Computed values

## K2MnU3O11 (R-3c), at 300 K
r2SCAN+U results
lattice component of thermal conductivity (κl): 2.2 W/m-K
kL (no isotope scattering): 2.2 W/m-K
polycrystalline lattice thermal conductivity (100 nm grain size): 1.8 W/m-K
lattice contribution to the thermal diffusivity: 0.93 mm²/s
heat capacity at constant volume (Cv): 2.33 MJ/(m³ K)
anharmonic phonon linewidth as a percentage of phonon frequency (weighted by heat capacity): 3.2

## melilite-type Gd2Be2GeO7, at 300 K
DFT-r2SCAN results
κ_lat (a axis): 5.6 W/m-K
κL along b: 5.6 W/m-K
κ_lat (c axis): 7.0 W/m-K

## trigonal Sc2SeO6 (P321, no. 150), at 600 K
DFT-r2SCAN results
lattice component of thermal conductivity (κl): 3.1 W/m-K
kL (no isotope scattering): 3.1 W/m-K
polycrystalline lattice thermal conductivity (100 nm grain size): 2.6 W/m-K
lattice contribution to the thermal diffusivity: 0.91 mm²/s
heat capacity at constant volume (Cv): 3.41 MJ/(m³ K)
anharmonic phonon linewidth as a percentage of phonon frequency (weighted by heat capacity): 3.4

## orthorhombic TmCoO3, at 300 K
r2SCAN+U results
κ_lat (a axis): 12 W/m-K
κL along b: 10 W/m-K
κ_lat (c axis): 10 W/m-K

## pyrochlore Dy2Ru2O7, at 600 K
DFT-r2SCAN results
lattice component of thermal conductivity (κl): 2.2 W/m-K
kL (no isotope scattering): 2.2 W/m-K
polycrystalline lattice thermal conductivity (100 nm grain size): 1.7 W/m-K
lattice contribution to the thermal diffusivity: 0.67 mm²/s
heat capacity at constant volume (Cv): 3.26 MJ/(m³ K)
anharmonic phonon linewidth as a percentage of phonon frequency (weighted by heat capacity): 6.3

## monoclinic SrFeTeO6 (C2, no. 5), at 300 K
r2SCAN+U results
κ_lat (a axis): 7.5 W/m-K
κL along b: 7.2 W/m-K
κ_lat (c axis): 4.2 W/m-K

## orthorhombic Al4As2O9 (Pbam, no. 55), at 600 K
DFT-r2SCAN results
lattice component of thermal conductivity (κl): 7.8 W/m-K
kL (no isotope scattering): 7.8 W/m-K
polycrystalline lattice thermal conductivity (100 nm grain size): 5.4 W/m-K
lattice contribution to the thermal diffusivity: 2.4 mm²/s
heat capacity at constant volume (Cv): 3.28 MJ/(m³ K)
anharmonic phonon linewidth as a percentage of phonon frequency (weighted by heat capacity): 2.0

## Sr3AlSb3 (Cmce), at 300 K
r2SCAN+rVV10 results
lattice component of thermal conductivity (κl): 1.5 W/m-K
kL (no isotope scattering): 1.5 W/m-K
polycrystalline lattice thermal conductivity (100 nm grain size): 1.1 W/m-K
lattice contribution to the thermal diffusivity: 1.3 mm²/s
heat capacity at constant volume (Cv): 1.17 MJ/(m³ K)
anharmonic phonon linewidth as a percentage of phonon frequency (weighted by heat capacity): 1.4
experimental value: thermal conductivity 1.1 W/(m K) (polycrystal, 297 K, less the electrons' part)